r2SCAN+rVV10 gives the radium strontium bismuth iodide RaSrBiI in R3m a volume per atom of 45.2 Å³ per atom.
r2SCAN predicts that the Y-Co-Ga compound Y2CoGa8 in P4/mmm has a volume per atom of 17.7 Å³ per atom.
HSEsol predicts that ordered Mg0.5Hg0.5O in R-3m has a volume per atom of 13.0 Å³ per atom.
HSE06+D3 gives C6H12S2 in P-1 (at 1 GPa) a volume per atom of 9.3 Å³ per atom.
r2SCAN+U+rVV10 gives the potassium nickel oxide K2Ni7O14 in R-3 a volume per atom of 12.9 Å³ per atom.
r2SCAN0 gives antifluorite magnesium silicide (-1% biaxial strain in the (111) plane) a volume per atom of 20.6 Å³ per atom. In the lab, unstrained Mg2Si (Fm-3m) shows a volume of 21.22 Å³/atom (diffraction).
r2SCAN+rVV10 predicts that the barium cadmium bismuth antimonide BaCd2BiSb in P3m1 has a volume per atom of 33.0 Å³ per atom.
r2SCAN+rVV10 gives the chromium ruthenium antimonide Cr2RuSb6 in Pbca a volume per atom of 23.0 Å³ per atom.
vdW-DF2 gives Nb2CSeTe in Cm a volume per atom of 20.6 Å³ per atom.
LDA predicts that As4SeS3Br4 in Cm has a volume per atom of 23.8 Å³ per atom.
PET-OMat-S (machine-learned potential) gives BaSr2ZrAl2O9 in P-3m1 (-0.5% biaxial strain in the (0001) plane) a volume per atom of 12.6 Å³ per atom.
r2SCAN+rVV10 gives Tl2HfI2Br4 in C2/m a volume per atom of 34.2 Å³ per atom.